Computed values

DFT-r2SCAN predicts that Ni$_{2}$CoGe$_{2}$ [P2$_{1}$2$_{1}$2$_{1}$] has a V/N of 12.4 Å³/atom.

HSEsol gives A15 V$_{3}$As a V/N of 12.5 Å³/atom.

DFT-HSE06 gives γ-TiAl [P4/mmm] (-1% uniaxial strain along [001]) a V/N of 15.9 Å³/atom.

As measured, Sn7Ru3 (Im-3m) has a volume of 20.46 Å³/atom (293 K, diffraction). PET-OMat (a learned potential that was trained on PBE), at its own relaxed structure and not DFT's predicts that Sn$_{7}$Ru$_{3}$ [Im-3m] has a V/N of 21.2 Å³/atom.

DFT-PBEsol predicts that CsCl-type AlRh (+2% biaxial strain parallel to (111)) has a V/N of 13.5 Å³/atom.

Experiment gives YNbO4 (C2/c) a volume of 12.22 Å³/atom (diffraction). MACE-MPA-0 (machine-learned potential) predicts that YNbO4 [C2/m] has a V/N of 15.9 Å³/atom.

In experiments on AlCuBr4 (P-42c), the volume is 29.04 Å³/atom (293 K, diffraction). PBEsol0 gives AlCuBr$_{4}$ [I-4] a V/N of 28.8 Å³/atom.

r2SCAN+rVV10 gives Bi$_{2}$Tl$_{5}$Cs [Immm] a V/N of 35.7 Å³/atom.